First-principles data

Task: estimate the DFT-LDA result for Al4BN4P [R3m] (at 1 GPa).
Answer: mean density of states in a window of roughly ±0.2 eV centred on E_F 0.115 states/eV per atom

When V5O9 (P-1) is measured, the volume is 10.09 Å³/atom (diffraction).
Task: estimate the optB86b-vdW result for Magnéli phase V5O9 [P-1].
Answer: cell volume per atom 10.0 Å3/atom

Task: estimate the the study of a defect (r²SCAN, against HSE06's band edges) result for a substitutional N impurity at the O site in Al4Ga2AuCu5O12 [P2/m].
Answer: defect formation energy for a midgap Fermi level, minimized over the allowed atomic chemical potentials 2.99 eV

Task: estimate the r²SCAN+rVV10 result for ZnNa6Br8 [Fm-3m].
Answer: DOS effective mass m_d* of the conduction band 0.45 mₑ, conduction-band effective DOS at 300 K 7.5e+18 per cm³, energy of the next conduction band above the lowest one 1.56 eV, effective mass of holes 4.6 mₑ, DOS effective mass m*_DOS (holes) 12 mₑ and effective density of states in the valence band at 300 K 1.1e+21 per cm³

Task: estimate the r²SCAN+rVV10 result for SrZn2P2(0001) on an Y2SiO5(10-1) substrate.
Answer: separation work 0.75 J/m2, shortest nearest-neighbor distance across the interface 2.00 Å and interface dipole Δ 0.32 eV

Task: estimate the HSE result for Sn on Sb's site in Ti2Pd2AlSb [I-42d].
Answer: (-1/0) level relative to the valence band maximum 0.09 eV and (-1/0) level's depth below the conduction band minimum 0.78 eV

In experiments on unstrained Co2B (tetragonal I4/mcm), the ordered moment is 0.76 μB (for Co, magnetization).
Q: What does HSE give for Co2B [P63/mmc] (at the lattice parameters of Pt2B)?
A: The mean density of states in a window of roughly ±0.2 eV centred on E_F is 0.342 states/eV per atom, the spin polarization near E_F is -19.30 % and the largest single-site spin moment (m_max) is 2.046 μ_B.

Task: estimate the HSE result for BiTa2K3O9 [P-3m1].
Answer: cell volume per atom 13.1 Å3/atom

Q: What does r²SCAN give for SnNiBaGe2 [I4mm] (remark: doubtful: it includes the strain energy of another functional's geometry)?
A: The enthalpy of formation is -0.43 eV/atom.

Task: estimate the r²SCAN result for In2CuLa [I4/mmm].
Answer: abs. cross section per particle volume (small sphere in water, 400–700 nm) 20 μm²/μm³ and abs. cross section per particle volume (small sphere in water, 700–1350 nm) 3.3 μm²/μm³

Q: What does r²SCAN+rVV10 with HSE06 band edges give for P3121 Se(10-10) on C2/c Nb2O5(001)?
A: The valence band step from the substrate to the film is 3.16 eV and the conduction band step from the substrate to the film is 0.63 eV.

Q: What does HSE give for ordered InTe0.5S0.5 [Ima2] ((001) biaxial strain, ε = +2.4%)?
A: The calculated E_gap is 0.58 eV.

Task: estimate the r²SCAN result for Cr2N [P2/c].
Answer: total magnetic moment per atom 0.00 μB per atom

Q: What does r²SCAN+rVV10 give for R-3m B6P(01-12) on Cmcm Ta3N5(001)?
A: The separation work is 3.38 J/m2, the shortest nearest-neighbor distance across the interface is 1.51 Å and the interface dipole Δ is 1.85 eV.

Task: estimate the r²SCAN result for Al4AuPt3Ca2 [P-4m2].
Answer: total DOS at the Fermi energy calculated with SOC 0.50 per eV per atom

Q: What does HSE give for Ba3CaTc2O9 [P-3m1]?
A: The calculated lowest direct bandgap is 1.40 eV.

Q: What does r²SCAN give for Ruddlesden–Popper Ru2Sr3O7 [I4/mmm]?
A: The elongation of the Wulff shape is 1, the equilibrium morphology flatness is 1.355, the area fraction of the dominant facet family in the Wulff shape is 40 %, the area-averaged γ of the equilibrium crystal shape (ECS) is 0.98 J/m2, the formation energy at a particle size of 5 nm is -2.117 eV/atom and the degree of sphericity of the equilibrium crystal habit is 0.88.

Q: What does r²SCAN+rVV10 shifted to the HSE06 gap give for NaYSnCl6 [P-31c]?
A: The static index of refraction (electronic only) is 1.88, the high-frequency dielectric constant ε_∞ is 3.55, the optical constant n at 589 nm is 1.94, the optical anisotropy Δn in the long-wavelength limit is 0.017, the birefringence at a wavelength of 589 nm is 0.016 and the V_d is 20.

Task: estimate the r²SCAN result for Cu7AgF12 [Im-3].
Answer: d(log moment)/d(log volume) 0.04 and bulk modulus of elasticity 100 GPa

Q: What does r²SCAN give for tungsten-yttrium glass (53 at.% W and 47 at.% Y) (remark: a learned potential made the glass; the alloy has partly unmixed)?
A: The Kubo-Greenwood dc resistivity at T = 300 K is 199 uOhm cm.

Q: What does r²SCAN give for Cs3NaRe6C6N6S8 [Pmna]?
A: The nearest-neighbour C–N distance is 1.16 Å, the nearest-neighbour Re–C distance is 2.09 Å, the nearest-neighbour Re–S distance is 2.41 Å, the nearest-neighbour Na–N distance is 2.45 Å and the nearest-neighbour Cs–N distance is 3.18 Å.

Task: estimate the r²SCAN result for V5Cr [Cmmm].
Answer: ρλ along the worst axis 6.54 ×10⁻¹⁶ Ω m² and current spin polarization 21 %

Q: What does HSE give for the Se-Se pair (Se(As)–Se(As)) in zincblende GaAs [F-43m]?
A: The total spin moment for q = +2 is 0 μ_B.

Task: estimate the r²SCAN result for InPtMg [I4mm].
Answer: enthalpy of formation -0.59 eV/atom